Calculated properties

r2SCAN predicts that TiMn2 Laves phase has a largest local spin moment inside an integration sphere of 2.85 μB and an energy change from the most favourable altermagnetic order to the most favourable competing order of -101 meV per magnetic atom.
r2SCAN predicts that intermetallic Y4Ir7Sn6 in Im-3m has a plasma frequency ω_p of 2.44 eV, an rms electron group velocity at E_F of 3.63 ×10⁵ m/s and a ρ_0 × λ of 33.2 ×10⁻¹⁶ Ω m².
r2SCAN gives CaHfPd2 in P4/mmm a Hf 5d orbital occupancy per atom of 2.9, an occupied Hf 5d band center relative to the Fermi level of -2.84 eV, a Pd 4d orbital occupancy per atom of 9.3 and an occupied Pd 4d band center relative to the Fermi level of -3.59 eV.
r2SCAN shifted to the HSE06 gap predicts that Er1 H1 O12 P4 in P21/c has a refractive index extrapolated to infinite wavelength of 1.58, a high-frequency dielectric constant of 2.50, a refractive index at a wavelength of 589 nm of 1.59, an optical birefringence (λ → ∞) of 0.012, a refractive-index anisotropy at 589 nm of 0.013 and a V-number of 82.
HSE06 gives intermetallic HfSc3In4 in I4/mmm a calculated energy gap of 0.00 eV.
r2SCAN+U+rVV10 predicts that molybdenum oxide (Mo2O5) in Pmmn (at 300 K) has a κ_L,a of 14 W/(m K), a b-direction phonon thermal conductivity k_ph of 9.2 W/(m K) and a LTC along the c-axis of 8.9 W/(m K).
r2SCAN predicts that UNCl in P4/nmm has an elastic constant C11 of 184 GPa, an elastic constant C12 of 65.5 GPa, an elastic constant C13 of 55.4 GPa, an elastic constant C33 of 91.5 GPa, an elastic constant C44 of 35.4 GPa and an elastic constant C66 of 96.2 GPa.
Experiment gives unstrained V3Ga (Pm-3n) a band gap of 0 eV (a metal, no gap). HSE06 gives A15 V3Ga in Pm-3n (-3% biaxial strain in the (001) plane) a calculated energy gap of 0.00 eV.
r2SCAN predicts that platinum tin antimonide (Pt3SnSb5) in P2/m has a mean Pt Bader volume of 23.5 Å³, a mean Sn Bader volume of 22.1 Å³ and a mean Sb Bader volume of 24.2 Å³.
r2SCAN and r2SCAN+rVV10 predicts that In1 Sb1 Se1 in Pm (remark: signs depend on the cell's orientation) has an electronic contribution to the Pockels coefficient r33 of 0.37 pm/V, an electronic contribution to the Pockels coefficient r11 of 2.16 pm/V, an electronic contribution to the Pockels coefficient r62 of -1.34 pm/V, an electronic contribution to the Pockels coefficient r53 of -0.70 pm/V, an electronic contribution to the Pockels coefficient r21 of -1.02 pm/V and an electronic contribution to the Pockels coefficient r13 of 0.46 pm/V.
DD-r2SCANH predicts that La1 O6 Sb1 Zr1 in P312 has a calculated direct band gap of 6.224 eV.
r2SCAN gives C1 Ca2 F2 O3 in Pbcn a frequency of the highest polar LO mode of 1569 cm-1.
r2SCAN gives chalcopyrite CdSiSb2 a hole Fröhlich polaron binding energy of 1 meV and an electron Fröhlich polaron binding energy of 1 meV.
LDA predicts that thallium nickel gallium fluoride (TlNiGaF6) in P312 (remark: doubtful: it includes the strain energy of another functional's geometry) has a ΔE_f of -2.23 eV/atom.
PBEsol predicts that CdTiSeO6 in P-31c has a Debye temperature Θ_D from the average sound velocity of 452.9 K.
r2SCAN predicts that palladium gold boride (Pd4AuB) in C2/c has a ρλ along the worst axis of 17.7 ×10⁻¹⁶ Ω m².